| compound | space group | case | method | remark | result | experimental value |
|---|---|---|---|---|---|---|
| Mg4HgS5 | R-3m | - | MS-PBEl | - | formation energy per atom -1.1 eV atom⁻¹ | - |
| MgSnN2 (magnesium tin nitride) | R-3m | - | r2SCAN+D3(BJ) | - | calculated direct band gap 2.814 eV | MgSnN2 (alloy, Fm-3m): band gap 2.3 eV |
| CrPO5 | - | N substituting for P in a sheet, 1 in 4 | hybrid DFT (HSE06) | - | ionization energy 8.7 eV | - |
| TaCuIrAl | Pmmm | - | DFT (PBEsol) | - | mean density of states in a window of roughly ±0.2 eV centred on EF 0.541 states/eV per atom; mean carrier speed at the Fermi energy 5.366 10⁵ m/s | - |
| KB2AsO6 | R-3 | - | SevenNet-0 (machine-learned potential) | - | formation energy per atom -2.0 eV atom⁻¹ | - |
| Zn2SiTe4 | I-42m | - | r2SCAN+rVV10 | - | Zn 3d orbital occupancy per atom 10; barycentre of the filled part of the Zn 3d band referenced to the valence band edge Ev -6.82 eV; Si 3p orbital occupancy per atom 2.5; Te 5s orbital occupancy per atom 1.8; barycentre of the filled part of the Te 5s band referenced to the valence band edge Ev -10.87 eV; Te 5p orbital occupancy per atom 4.6 | - |
| Pd2GeSb | P21/c | - | DFT (r2SCAN) | - | N_4d(EF) of Pd in states/(eV·Pd atom) 0.22; N_4s(EF) of Ge in states/(eV·Ge atom) 0.079; N_4p(EF) of Ge in states/(eV·Ge atom) 0.36; N_5s(EF) of Sb in states/(eV·Sb atom) 0.081; N_5p(EF) of Sb in states/(eV·Sb atom) 0.42 | - |
| Pmmn RuB2(110) on Fm-3m LiH(100) | - | - | r2SCAN+rVV10 | this method failed a lab check: work of separation | work of interfacial separation 1.04 J/m² | - |